Compound; Symmetry; Case; observed; Method; Result
zinc-blende ZnS; F-43m; +2.4% biaxial strain in the (001) plane, other dimensions held; -; Stillinger-Weber (force field); "strain energy 10.71 meV atom⁻¹; mean in-plane normal stress in the tension-positive convention 3.474 GPa"
wurtzite AlN; -; +1.5% [11-20] uniaxial strain, lateral dimensions fixed; -; GGA-PBEsol; "mean nearest-neighbour (NN) spacing 1.900 angstrom; smallest first-neighbour distance of nitrogen 1.900 angstrom; d_max from N to its first coordination shell 1.911 angstrom"
Cd(HF)(AsF6)2; P21/c; -; -; r²SCAN; theoretical band-gap energy 5.4 eV
VH2; Fm-3m; fixed NbH2 cell; -; GGA-PBEsol; "mean nearest-neighbour (NN) spacing 1.955 angstrom; mean distance d_avg of the 8 nearest atoms from the V site 1.955 angstrom"
KBiFeOsO6; R3; -; -; r²SCAN; mass per unit volume 7.81 g/cm3
WMoCSi; Pmm2; -; -; GGA-PBEsol; mean atomic volume 13 Å³ per atom
Lu5YCr2O12; P1; -; -; r²SCAN+U; "mass per unit volume 8.13 g/cm3; decomposition energy (negative if stable) 17 meV atom⁻¹"
ordered Mg0.5Hg0.5O; P6_3/mmc; temperature: 300, bands: hse06, carriers: holes, doping: 19; -; AMSET (r²SCAN's bands fitted to HSE06's, with spin-orbit coupling); "hole mobility at room temperature (AMSET) 18 cm² V⁻¹ s⁻¹; second-best-axis μp at room temperature computed with AMSET 12 cm² V⁻¹ s⁻¹; POP share of the total hole scattering rate at room temperature (pure crystal) 94 %; polar optical phonon scattering rate of holes in the pure crystal at room temperature 40.7 per ps; AMSET-calculated mobility at room temperature for a hole concentration of 10¹⁹ cm⁻³ 10 cm² V⁻¹ s⁻¹; AMSET electrical conductivity at room temperature for a hole concentration of 10¹⁹ cm⁻³ 17 S/cm"
β1-K2ThF6; -; -; density = 4910 kg/m³ (hexagonal); r²SCAN+rVV10; "mass per unit volume 5.06 g/cm3; decomposition energy (negative if stable) -34 meV atom⁻¹; cohesive energy per atom 5.43 eV atom⁻¹"
RuPd4AlI2; I4/mmm; 2D form, 2-layer-thick film; -; PBE+D3(BJ); cleavage energy 0.5 J m⁻²
WVN2; P-6m2; -; -; PET-OMAD-S (machine-learned potential); lowest zone-center optical phonon frequency (negative if imaginary) 209.9 cm^-1
HfBe4C3; R-3m; -; -; r²SCAN+rVV10; mean atomic volume 8 Å³ per atom
Zn2PF; P21; -; -; DD-r²SCANH with spin-orbit coupling; difference between the lowest direct and fundamental band gaps (E_dir − Eg) in DD-r2SCANH 0.00 eV
WC-type TaC; -; -; -; r²SCAN; "in-plane ρ0 × λ (⊥ c) 5.983 10⁻¹⁶ Ω m²; c-axis resistivity scaling figure of merit (ρ0λ) 11.38 10⁻¹⁶ Ω m²"
KAlS2; I-4m2; -; -; r²SCANh; heat of formation -1.5 eV atom⁻¹
C; R-3m; (0001)-plane biaxial strain: +1.2%; -; GFN1-xTB (tight binding); "strain energy 11.14 meV atom⁻¹; mean in-plane normal stress in the tension-positive convention 16.79 GPa"
TaTi3Si4; Pmmm; -; -; LDA; density of states within about 0.4 eV of the Fermi energy 0.585 states/eV per atom
RbY(TeO3)2; P21/c; -; -; r²SCAN; "mass per unit volume 4.78 g/cm3; decomposition energy (negative if stable) 23 meV atom⁻¹; cohesive energy per atom 4.66 eV atom⁻¹"
BiVO3; Cc; -; -; PBE+U; mass per unit volume 8.00 g/cm3
MnIn2GaO6; R3m; -; -; r²SCAN; mean atomic volume 12 Å³ per atom
Rh3Zn2Ge; Cmmm; -; -; r²SCAN; heat of formation -0.6 eV atom⁻¹
BaAgBi; P-6m2; -; BaAgBi (P63/mmc): volume = 32.17 Å³/atom (293 K, diffraction); r²SCAN; mean atomic volume 34 Å³ per atom
NaInO2; R-3m; +3.6% biaxial strain in the (0001) plane; unstrained NaInO2 (CsCl2I type, R-3m): a = 3.235, c = 16.35 Å; GGA-PBEsol; "lattice parameter a 3.355 angstrom; lattice parameter c 16.02 angstrom; mass per unit volume 5.415 g/cm3; mean nearest-neighbour (NN) spacing 2.299 angstrom; smallest first-neighbour distance of oxygen 2.238 angstrom; d_max from O to its first coordination shell 2.481 angstrom"
LiH2AsO4; Ama2; -; -; r²SCAN+rVV10; heat of formation -1.5 eV atom⁻¹